DFT results

hybrid DFT (HSE06) run on Ga₅CoLa (P4/mmm) finished: volume = 18 Å³/atom
DFT (PBEsol) run on Rb₂SCl₆ (Fm-3m) finished: volume = 26 Å³/atom
DFT (r2SCAN) run on Mo₂W₅Ta₅ (C2/m) finished: volume = 17 Å³/atom
DFT (r2SCAN) run on FeCo2Pt5 (Cm) finished: volume = 14 Å³/atom
DFT (r2SCAN) run on Au₅SrGe₂ (Immm) finished: volume = 21 Å³/atom
r²SCAN+SOC run on PtSrGe₃ (I4mm) finished: volume = 21 Å³/atom
hybrid DFT (HSE06) run on ThPbN (P4/nmm) finished: volume = 24 Å³/atom
r²SCAN+rVV10 run on Cd30SnSe22S10 (Cm) finished: volume = 27 Å³/atom
DFT (r2SCAN) run on MnIr₀.₇₅Ga₀.₂₅ (P4/mmm), random substitutional alloy finished: volume = 14 Å³/atom
r²SCAN+U run on Ni₀.₈₇₅Mg₀.₁₂₅WO₄ (P2/c), random substitutional alloy finished: volume = 11 Å³/atom
DFT (r2SCAN) run on AgMg₃Ca (Cmmm) finished: volume = 25 Å³/atom
DFT (LDA) run on ZrSHBr (Cm) finished: volume = 17 Å³/atom
DFT (r2SCAN) run on Ta₈B₁₁ (Imm2) finished: volume = 10 Å³/atom
DFT (r2SCAN) run on Mg2Co5SiB2 (P4/mbm) finished: volume = 10 Å³/atom
MACE-MPA-0 (machine-learned potential) run on MgCdHg2Se4 (Cm) finished: volume = 30 Å³/atom
DFT (r2SCAN) run on WRu6Al5 (Cmmm) finished: volume = 14 Å³/atom
bond-order (force field) run on ordered Cd₀.₅Zn₀.₅Te (P3m1) finished: volume = 31 Å³/atom
DFT (r2SCAN) run on ZnV₆ (R-3) finished: volume = 13 Å³/atom
DFT (r2SCAN) run on Al₁₆Ir₇Sc₆ (Fm-3m) finished: volume = 16 Å³/atom
DFT (r2SCAN) run on TaSn₂Ba₃KO₁₀ (P4/nmm) finished: volume = 15 Å³/atom
DFT (r2SCAN) run on CoScHf (Ima2) finished: volume = 18 Å³/atom
DFT (PBEsol) run on A15 AuNb₃, (110) in-plane biaxial strain of +1% finished: volume = 17 Å³/atom; vs experiment: unstrained AuNb3 (Pm-3n): volume = 17.73 Å³/atom (diffraction)
DFT (PBEsol) run on NbHf₂TiC₄ (Pmm2) finished: volume = 11 Å³/atom
N12 run on AlIrBaO₆ (P-31m) finished: volume = 14 Å³/atom